Computed values

## fcc gold
PBEsol results
density: 19.24 g/cm³
mean distance to the nearest neighbour: 2.886 Å
lattice constant a: 4.082 Å
mean distance from the Au site to its 12 nearest neighbours: 2.886 Å
measured: density 19.3 g/cm³ (fc cubic, 293 K), a = 4.08 Å (fcc)

## MgScTe2 (space group P-3m1)
r2SCAN results
density: 5.18 g/cm³
cohesive energy: 3.71 eV/atom
states at Fermi level: 0.54 per eV per atom

## Fe-Cu-Al compound Fe₂CuAl (space group No. 139)
PBE results
density: 6.86 g/cm³
energy above competing phases: 42 meV/atom
cohesive energy: 4.35 eV/atom
states at Fermi level: 0.45 per eV per atom

## K₂ZnMo₂O₈·2H₂O (space group No. 2)
r2SCAN+rVV10 results
density: 3.42 g/cm³
energy above competing phases: -8 meV/atom
cohesive energy: 4.65 eV/atom